First-principles data

At the r2SCAN-L level, PdAu2In (space group Fm-3m) shows a volume of 18 Å³ per atom.
According to DFT (r2SCAN), Ba2Mg(BO3)2 (space group R-3m) has a volume of 12 Å³ per atom. Experimentally, Ba2Mg(BO3)2 (R-3m) has a volume of 12.38 Å³/atom (diffraction).
At the DFT (r2SCAN) level, Y2Zr5N8 (space group C2/m) shows a volume of 13 Å³ per atom.
At the PET-OMat-S (machine-learned potential) level, HfNiSi4 (space group R-3m) shows a volume of 16 Å³ per atom.
According to DFT (r2SCAN), Zr16Al4C13S7 (space group P3m1) has a volume of 15 Å³ per atom.
According to HISS, LaRuSi3 (space group Fmm2) has a volume of 18 Å³ per atom.
At the MACE-MPA-0 (machine-learned potential) level, BaSrLaTaO6 (space group Cm) shows a volume of 16 Å³ per atom.
At the DFT (r2SCAN) level, anduoite (ruthenium diarsenide) shows a volume of 17 Å³ per atom. In the lab, it shows a volume of 16.61 Å³/atom (diffraction).
According to PET-OMAD-S (machine-learned potential), Ba2ZrSnO6 (space group I4/m) has a volume of 14 Å³ per atom.
At the hybrid DFT (HSE06) level, TaRu7 (space group P-6m2) shows a volume of 14 Å³ per atom.
At the BEEF-vdW level, FeNiP (space group P-62m) shows a volume of 11 Å³ per atom.
According to DFT (r2SCAN), TbIrIn5 (space group P4/mmm) has a volume of 23 Å³ per atom.
At the PET-MAD-S 1.6 (machine-learned potential) level, Ag2ScInS4 (space group I-4) (1 + 1 superlattice) shows a volume of 24 Å³ per atom.
At the DFT (r2SCAN) level, ScAgGa6 (space group Cmmm) shows a volume of 18 Å³ per atom.
At the DFT-PBEsol level, RbKCl2F12 (space group R-3) shows a volume of 15 Å³ per atom.
At the DFT (r2SCAN) level, Hf2MnRu (space group P4/mmm) shows a volume of 17 Å³ per atom.
According to r2SCAN+rVV10, C15H20O3 (space group P-1) has a volume of 8 Å³ per atom.
According to HISS, niobium monosulfide (space group P-6m2) has a volume of 15 Å³ per atom. When NbS (P-6m2) is measured, the volume is 15.55 Å³/atom (diffraction).
According to r2SCAN+U, NiHfAsO6 (space group P4_2nm) has a volume of 10 Å³ per atom.
According to DFT (r2SCAN), PbMg2As2O8 (space group R-3) has a volume of 12 Å³ per atom.
At the DFT (r2SCAN) level, Sc3Hf (space group Pmm2) shows a volume of 24 Å³ per atom.
At the r2SCAN+rVV10 level, CsIn2NpI6 (space group R3) shows a volume of 48 Å³ per atom.
At the r2SCAN+D4 level, Nd2HPO2 (space group Cmcm) shows a volume of 16 Å³ per atom.
At the DFT (r2SCAN) level, CrPt12In3 (space group P4/mmm) shows a volume of 16 Å³ per atom.
At the hybrid DFT (HSE06) level, Fe2Al3Ga (space group C2) shows a volume of 12 Å³ per atom.
At the SevenNet-0 (machine-learned potential) level, LiLa2FeO6 (space group R-3) (-0.75% uniaxial strain along [0001]) (remark: not the ground state) shows a volume of 12 Å³ per atom.
At the DFT-PBEsol level, Co6Zn3Si2Ge (space group Cmmm) (remark: doubtful: it relaxed to a cell whose proportions differ from the given one's by over 8%) shows a volume of 11 Å³ per atom.
According to DFT (r2SCAN), KAlGe2O6 (space group C2/c) has a volume of 15 Å³ per atom.
According to DFT-PBEsol, Ba2ZnAsBi (space group Cmc2_1) has a volume of 33 Å³ per atom.
At the DFT (r2SCAN) level, BaSnN2 (space group P4/nmm) shows a volume of 18 Å³ per atom.
At the DFT (r2SCAN) level, C14 SrMg2 (space group P6_3/mmc) shows a volume of 31 Å³ per atom. When it is measured, the volume is 31.40 Å³/atom (diffraction).
At the DFT (r2SCAN) level, Mg4Ag2In3 (space group P-1) shows a volume of 21 Å³ per atom.